compound	space group	case	functional	remark	atomic volume [Å³ per atom]	experiment
AuBi$_{2}$Pt	R-3m, No. 166	-	r2SCAN meta-GGA	-	25	-
CsF$_{7}$Rb$_{2}$Ti	P4/mbm, No. 127	-	r2SCAN meta-GGA	-	18	-
Hf$_{3}$O$_{8}$Si	C2, No. 5	-	HSE06 hybrid DFT	-	11	-
Al$_{2}$CuGa	P4/mmm, No. 123	-	r2SCAN meta-GGA	-	15	-
elpasolite Cl$_{6}$Cs$_{2}$NaY	-	-	GGA-PBEsol	-	30	volume 30.97 Å³/atom (diffraction)
Bi$_{12}$O$_{20}$Sn	I23, No. 197	-3.6% [111] uniaxial strain	GGA-PBEsol	-	16	-
Sr6LiMgIn4 intermetallic	C2/m, monoclinic	uniaxially strained by -1% along [100]	GGA-PBEsol	-	33	-
Ir$_{0.75}$Pd$_{0.25}$Si	Pnma, No. 62	statistically disordered mixed crystal	r2SCAN meta-GGA	-	14	-
OS$_{3}$W$_{6}$	Amm2, No. 38	-	GFN1-xTB (tight binding)	doubtful: it relaxed to a cell whose proportions differ from the given one's by over 8%	16	-
Cu$_{2}$NiO$_{4}$Sn	P2/m, No. 10	-	r2SCAN meta-GGA	-	12	-
Ga$_{4}$Ru$_{4}$Y$_{3}$	I-43m, No. 217	-	r2SCAN meta-GGA	-	20	-
Cu$_{4}$KP$_{2}$Rb	I-4m2, No. 119	-	r2SCAN+rVV10	-	24	-
BiMnO4	I41/a	-	r2SCAN+U	-	13	-
CoTa$_{15}$	Cmmm, No. 65	-	GGA-PBEsol	-	17	-
C$_{2}$NbSc	R-3m, No. 166	-	r2SCAN meta-GGA	-	12	-
Na2CdCl4	C2/m	-	MACE-MPA-0 (machine-learned potential)	-	25	-
β-BW	-	-	r2SCAN meta-GGA	-	10	BW (I41/amd): volume 10.27 Å³/atom (diffraction)
Ca$_{3}$O$_{12}$Si$_{3}$Y$_{2}$	Ia-3d, No. 230	-	r2SCAN meta-GGA	-	12	-
Cl$_{4}$MnNa$_{2}$	Pbam, No. 55	-	r2SCAN+U	-	23	volume 22.66 Å³/atom (diffraction)
CoLa$_{8}$Rh$_{2}$	C2/m, No. 12	-	r2SCAN meta-GGA	-	32	-
ZnCdSb2P2	Pm	1 + 1 superlattice	AM05	-	21	-
GeS$_{2}$	Ibam, No. 72	-	rVV10	-	26	GeS2 (I-42d): volume 22.88 Å³/atom (diffraction)
AlAu$_{2}$BaGa	P2$_{1}$/m, No. 11	superlattice, 2/2 stacking	GGA-PBEsol	-	22	-
stannite Ag2CdGeSe4	I-42m	-	r2SCAN meta-GGA	-	26	-